Calculated properties

With r2SCAN+U, we obtain for MgNi$_{4}$O$_{8}$ (R$\bar{3}$m) a vibrational free energy (50 K) of 82 meV/atom, a vibrational free energy (100 K) of 81 meV/atom, a vibrational free energy (200 K) of 77 meV/atom, a vibrational free energy (298 K) of 66 meV/atom, a vibrational free energy (600 K) of 1 meV/atom and a vibrational free energy (1000 K) of -139 meV/atom.
With PBEsol, we obtain for Ti2RuSi2 (Immm) (-0.8% biaxial strain in the (001) plane) a lowest optical phonon at the zone centre (negative if imaginary) of 148.5 cm⁻¹.
Calculations on α-AlH$_{4}$K with r2SCAN yield a static dielectric constant of 7.5.
Calculations on CrLiO$_{7}$P$_{2}$(001) surface (P2$_{1}$) (top layer O, then PO and O) with r2SCAN+U yield a computed gap at face of 1.82 eV.
Calculations on P$_{5}$Y (P2$_{1}$/m) with HSE06 + SOC yield a undoped Seebeck coefficient (best conducting, 600 K) of -263 μV/K, a undoped Seebeck coefficient (best conducting, 900 K) of -224 μV/K, a undoped Seebeck coefficient (second, 600 K) of -381 μV/K and a undoped Seebeck coefficient (second, 900 K) of -319 μV/K.
When N2OSi2 (Cmc21) is measured, the formation enthalpy is -888 kJ/mol (powder, 298.15 K, Knudsen-cell mass spectrometry). With r2SCAN, we obtain for N$_{2}$OSi$_{2}$ (Imm2) a formation energy of -1.80 eV per atom.
Calculations on AsP$_{3}$ (Pm) (at 600 kelvin) with r2SCAN+rVV10 yield a frequency below which heat is carried in 100 nm grains (50%) of 105 cm-1 and a frequency below which heat is carried in 100 nm grains (90%) of 238 cm-1.
With r2SCAN, we obtain for Ba2CuAu6Ge (R-3m) an absorption of a small sphere in water (400 to 700 nm) of 24 μm²/μm³ and an absorption of a small sphere in water (700 to 1350 nm) of 7.5 μm²/μm³.
Calculations on holes in CaLa2S2F4 (I4/mmm) with r2SCAN + SOC yield a Seebeck coefficient at 600 K (doping 1e+18 per cm³) of 684 μV/K, a Seebeck coefficient at 600 K (doping 1e+19 per cm³) of 486 μV/K, a Seebeck coefficient at 600 K (doping 1e+20 per cm³) of 297 μV/K and a Seebeck coefficient at 600 K (doping 1e+21 per cm³) of 155 μV/K.
Calculations on CoHf$_{2}$Rh (P4/mmm) with r2SCAN + SOC yield an orbital moments (spins along c, Hf) of -0.007 μB, an orbital moments (spins along c, Co) of 0.069 μB, an orbital moments (spins along a, Hf) of -0.004 μB and an orbital moments (spins along a, Co) of 0.073 μB.
With r2SCAN + SOC, we obtain for Cu$_{3}$Ni$_{2}$ (R$\bar{3}$m) an orbital moments (spins along c, Ni) of 0.037 μB and an orbital moments (spins along a, Ni) of 0.028 μB.
Calculations on CeSe8Tl4Y3 (R-3m) with r2SCAN+rVV10 yield a magnetisation of 0.025 T.
With r2SCAN, we obtain for NbRh$_{2}$Ta$_{5}$ (P$\bar{4}$m2) a states at the Fermi level of 0.40 per eV per atom.
With r2SCAN+rVV10, we obtain for C$_{8}$H$_{11}$N$_{5}$ (P$\bar{1}$) a formation energy of 0.10 eV per atom.
Calculations on K2PuSnBr8 (P2/m) with r2SCAN+U yield a mean Bader charge (K) of 0.85 e, a mean Bader charge (Pu) of 1.97 e, a mean Bader charge (Sn) of 1.46 e and a mean Bader charge (Br) of -0.64 e.
With r2SCAN+D3(BJ), we obtain for TeAs2 (P-3m1) (+0.75% uniaxial strain along [1-100]) an energy relative to the unstrained cell of 0.269 meV/atom and a uniaxial stress, positive in tension of 0.532 GPa.
With r2SCAN, we obtain for AuCu$_{2}$La$_{3}$ (P$\bar{3}$m1) a permittivity at 633 nm (ε1) of -2.0 and a permittivity at 633 nm (ε2) of 16.
With r2SCAN, we obtain for Ca2ZnAsP (Cmc21) a nearest neighbours (Zn–P) of 2.42 Å, a nearest neighbours (Zn–As) of 2.64 Å and a nearest neighbours (Ca–P) of 2.82 Å.
Calculations on Zr5Mn4Ni (P4/mmm) with r2SCAN yield a formation energy of -0.08 eV per atom.
With r2SCAN, we obtain for CoZn (P4/nmm) a resistivity times mean free path along worst axis of 12.8 ×10⁻¹⁶ Ω m² and a spin polarisation of current of 68 %.
Calculations on Cl4HMn (C2/c) with r2SCAN+U+rVV10 yield an electron mass (along [101]) of 1.1 m_e and an electron mass (at 4° from [10−1]) of 12 m_e.
With PBEsol, we obtain for Fe$_{2}$Ge$_{2}$La (I4/mmm) a shear modulus of 64 GPa and a Young's modulus of 164 GPa.
With r2SCAN shifted to the HSE06 gap, we obtain for BiO$_{4}$Ta (I4$_{1}$/a) a refractive index at 589 nm (across c) of 2.37 and a refractive index at 589 nm (along c) of 2.28.
Calculations on Pnma Ca3AsN(110) on P42/mbc PdSe(100) with r2SCAN+rVV10 with HSE06 band edges yield a valence offset (film less substrate) of 0.48 eV and a conduction offset (film less substrate) of 1.20 eV.